| Compound | Symmetry | Theory | Volume [A^3/atom] | lab value |
|---|---|---|---|---|
| C49 TiSi2 | - | DFT (PBEsol) | 13.9 | TiSi2 (Fddd): volume = 14.14 Å³/atom (diffraction) |
| hexagonal Ga3 Ti5 Zn1 | No. 193 | DFT (r2SCAN) | 15.8 | - |